DFT (r2SCAN) predicts that PdGaAl2 (P21/m) has a mean atomic volume of 16.0 Å^3/atom.
DFT (r2SCAN) predicts that CsRbNa2Cd2O4 (C2) (-1.2% biaxial strain in the (001) plane) has a mean atomic volume of 18.4 Å^3/atom.
DFT (r2SCAN) gives wolframite-type magnesium molybdate (-3.6% (001) biaxial strain) a mean atomic volume of 10.4 Å^3/atom. Experimentally, unstrained MgMoO4 (C2/m) has a volume of 13.23 Å³/atom (293 K, diffraction).
DFT (r2SCAN) predicts that rutile tin dioxide has a mean atomic volume of 12.1 Å^3/atom. In experiments on it, the volume is 11.92 Å³/atom (diffraction).
DFT (r2SCAN) predicts that Al<sub>3</sub>AsSb<sub>2</sub> (P-3m1, No. 164) has a mean atomic volume of 21.7 Å^3/atom.
r2SCAN+rVV10 predicts that Na<sub>2</sub>BaHgTe<sub>2</sub> (P-3m1, No. 164) has a mean atomic volume of 31.8 Å^3/atom.
DFT (r2SCAN) gives Y<sub>2</sub>CoRu<sub>3</sub>P<sub>4</sub> (C222, No. 21) a mean atomic volume of 15.1 Å^3/atom.
PET-MAD-S 1.6 (machine-learned potential) predicts that InZrF<sub>5</sub> (Cm, No. 8) has a mean atomic volume of 21.4 Å^3/atom.
PET-OMat-S+D3(BJ) (machine-learned potential) gives BaCaAs<sub>2</sub> (P-6m2, No. 187) (-1% [1-100] uniaxial strain) a mean atomic volume of 30.7 Å^3/atom.
DFT (r2SCAN) gives SrGa<sub>2</sub>Al<sub>2</sub> (I4/mmm, No. 139) a mean atomic volume of 20.9 Å^3/atom.
DFT (PBEsol) gives BeZn<sub>4</sub>Se<sub>2</sub>Te<sub>3</sub> (Cm, No. 8) (at a pressure of 2 GPa) a mean atomic volume of 23.6 Å^3/atom.
r2SCAN+U gives Co2Au2O5 (C2/m) a mean atomic volume of 13.4 Å^3/atom.